monoclinic NbZr5C6 (C2/m) | DFT-r2SCAN | mean interband ε2 from 800 to 2500 nm 10
Mg2GeSiP4 (I-4), on the lattice of Mg2SnSiP4 | DFT-PBEsol | lowest optical phonon at the zone centre (negative if imaginary) 116.8 cm⁻¹
rhombohedral BaSnF6 (01-12) with a hexagonal Mg (10-11) overlayer | r2SCAN+rVV10 (remark: this method failed a lab check: work of separation) | work of separation 2.05 J/m²
ε-indium monoselenide, Mn on the In site (Mn_In) (site 1 of 2), 1-in-16 replacement | HSE06+D3(BJ) | calculated widest gap near the Fermi level 0.609 eV | calculated gap between filled and empty levels 0.083 eV | net spin moment of the cell 4 μB | largest spin moment on one atom 4.337 μB; vs expt.: undoped InSe (P-6m2): band gap 1.31 eV (4 K, near-band-edge photoluminescence peak)
alpha-BBO | DFT-r2SCAN | mean on site force constant (Ba) 97 N/m | mean on site force constant (B) 654 N/m | mean on site force constant (O) 386 N/m
tetragonal ordered Ta0.5Nb0.5W3 (P4/mmm), +1% biaxial strain parallel to (001) | DFT-r2SCAN | calculated band gap 0.00 eV
HfNiP (P-6m2) | r2SCAN+SOC | volume 14.3 Å³ per atom
cubic InAgAu (F-43m) | BEEF-vdW | volume 24.1 Å³ per atom